formula, space group, system, method, remark, result, measured
V2W2MoO14, Pmmn, -, r2SCAN+rVV10, -, "theoretical smallest direct band-gap energy E_g,dir 1.31 eV", -
R-3m NiBr2(0001) on Cmcm BaPdS2(110), -, -, r2SCAN+rVV10 with HSE06 band edges, -, ΔE_v (NiBr2 relative to BaPdS2) -1.64 eV; ΔE_c (NiBr2 relative to BaPdS2) 0.444 eV, -
Nb6IrRh, Pm-3, -, DFT (PBEsol), -, longitudinal sound velocity v_l (polycrystalline) 5.846 km s⁻¹; shear sound speed (polycrystalline) 3.071 km s⁻¹; θ_D^el 400.4 K, -
phe-beryllium phosphorus nitride, -, -, "a calculation of effective masses (r2SCAN on HSE06's structure, without spin-orbit coupling)", -, splitting between the top two valence bands at the VBM 0.76 eV, -
Fe7Co, R-3m, -, DFT (PBEsol), -, Drude plasma energy ħω_p in the majority-spin channel 3.9 eV; majority-spin DOS at E_F 0.73 per eV per atom; majority-spin electron–phonon coupling constant λ 0.28; majority-spin transport electron-phonon coupling constant 0.29; ħω_p (minority spin) 3.4 eV; N(E_F) for minority spin 0.28 per eV per atom, -
manganese tetrafluoride, P2_1/c, -, r2SCAN+U+rVV10, -, square root of the per-axis mean-square displacement (MSD) of Mn at 298 K 0.099 Å; square root of the per-axis mean-square displacement (MSD) of F at 298 K 0.128 Å, -
CH4, I-43m, -, HSE06+D3, -, theoretical energy band gap 9.45 eV, -
BaSrCo2O6, P4/mmm, P4/mmm before relaxation, DFT (r2SCAN), -, N(E) within ~0.2 eV of E_F 0.606 states/eV per atom; spin polarisation of the electronic states near the Fermi level -63.64 %; maximum site-projected spin moment 2.312 Bohr magnetons, -
MgAg3, Pmmn, -, DFT (PBEsol), -, mean atomic volume 16.9 Å³/atom, MgAg3 (Pm-3m): volume = 17.34 Å³/atom (diffraction)
C4H2CsN3O4, P2_1/c, -, r2SCAN+rVV10, -, electric field gradient V_zz at Cs -9.01 ×10²¹ V/m²; asymmetry parameter of the electric field gradient at Cs 0.50; magnitude of e²qQ/h at the Cs site 0.747 MHz; maximum cesium nuclear quadrupole resonance (NQR) frequency 0.156 MHz, -
La6ZnBi2, P-62m, -, r2SCAN+rVV10, -, volume scaling exponent of the magnetic moment 0.55; incompressibility K 44.5 GPa, -
ScMnB4, Pbam, "double counting: fixed, bands: r2scan, kelvin: 600", r2SCAN+DMFT at 600 K with a fixed double counting, -, relative DMFT spectral weight of the magnetic ions at the poorer gap edge (taken as 0 for no gap or a gap set by a wide band) 0.00 %, -
FrMgGaF6, Imma, -, DFT (r2SCAN), -, distance to the convex hull 0.0 meV/atom; density ρ 5.26 g/cm³; SOC-corrected formation energy -3.315 eV per atom, -
4Ha-tantalum diselenide, -, "Pd-on-Ta substitution (PdTa) (site 1 of 3), 1 of 16 replaced", r2SCAN+D3(BJ), -, "doped-site bond distance d_avg, averaged over the 6 nearest neighbours 2.636 Å", -
YFeGa, P4/nmm, -, DFT (LDA), -, theoretical energy band gap 0.00 eV, -
Nb2CS MAX phase, -, -, DFT (r2SCAN), -, Δa/a (%) per 1% ΔV/V 0.40; axial strain ε_c (%) at a volume strain of 1% 0.20, -
ZrHSeCl, R3m, -, r2SCAN+rVV10, -, K_0 43 GPa, -
Cd4As5P3, P2, -, AM05, -, mean atomic volume 23.5 Å³/atom, -
MgMo2O4, Fd-3m, -, r2SCAN+U, -, theoretical E_P at the smallest direct gap 0.01 eV; theoretical absorption onset relative to the band gap 0.42 eV; optical birefringence at 589 nm 0.011; index of refraction n for 589 nm light 2.21, -
Cu10Hg3Zn2Sn5S20, C2, -, DFT (r2SCAN), -, effective mass of electrons at an angle of 28° to the normal of the (100) plane 0.061 mₑ; conduction-band effective mass along b 0.075 mₑ; electron effective mass along a direction 2° from [10−1] 0.078 mₑ, -
La2Co2Ga2C, C2/m, -, DFT (r2SCAN), -, mean atomic volume 18.8 Å³/atom, -
chalcopyrite silver gallium sulfide, -, antisite Ag on the Ga sublattice (AgGa), DD-RSH-CAM, further charges may be stable, free-to-bound emission linewidth at 300 K (hole capture in charge state -2) 0.24 eV, -
75HfO2–25SrO glass (mol%), -, -, r2SCAN+rVV10, a learned potential made the glass; this method failed its lab check; its conductivities tend to be low, thermal conductivity at 600 K from Allen-Feldman theory 0.863 W m⁻¹ K⁻¹, -
Co2IrAl3, P4/mmm, -, DFT (r2SCAN), -, density ρ 8.964 g/cm³; mean nearest-neighbour distance 2.484 Å; a 2.905 Å; lattice constant c 8.585 Å; average distance from the Ir site to its 12 nearest neighbors 2.684 Å, -
Ta4IrAg3, Pmmm, -, DFT (r2SCAN), -, mean atomic volume 16.8 Å³/atom, -
InBrF, C2/m, -, r2SCAN+rVV10 shifted to the HSE06 gap, -, refractive index n for 589 nm light polarised at 26° to the c axis 1.81; real part of the refractive index for E ∥ b at 589 nm 2.03; refractive index n at 58° from [100] (λ = 589 nm) 2.23, -
Ba2CuRuO6, I4/mmm, -, r2SCAN+U, -, ΔE_f -1.95 eV per atom, -
BaCdAsF, P4/nmm, -, r2SCAN+rVV10, -, m_h* along the heaviest direction 45.83 mₑ; splitting between the top two valence bands at the VBM 0.00 eV; closest approach in energy of the top valence band to the next lower band around the VBM 0.00 eV; energy separation between the VBM and the opposite-spin valence band edge 0.00 eV, -
Ba2Mo3O10, C2/m, -, r2SCAN+U, -, electron effective mass m_e* at 4° from c 3.0 mₑ; conduction-band effective mass along b 5.0 mₑ; effective mass of electrons at an angle of 4° to the normal of the (100) plane 12 mₑ, -
hafnium oxide, Pca2_1, B-on-Hf substitution (BHf), r2SCAN with HSE06 band edges, -, triple donor level (3+/2+) above E_v 0.57 eV; triple donor level (3+/2+) below E_c 5.51 eV; double donor level (2+/+) above E_v 0.67 eV; double donor level (2+/+) below E_c 5.41 eV; acceptor level (0/−) above E_v 1.18 eV; acceptor level (0/−) below E_c 4.90 eV, -
RhSn, P213, -, DFT (r2SCAN), -, square root of the per-axis mean-square displacement (MSD) of Rh at 298 K 0.077 Å; square root of the per-axis mean-square displacement (MSD) of Sn at 298 K 0.072 Å, -
SrPtGe2Si, I4mm, -, DFT (r2SCAN), -, mean atomic volume 19.8 Å³/atom, -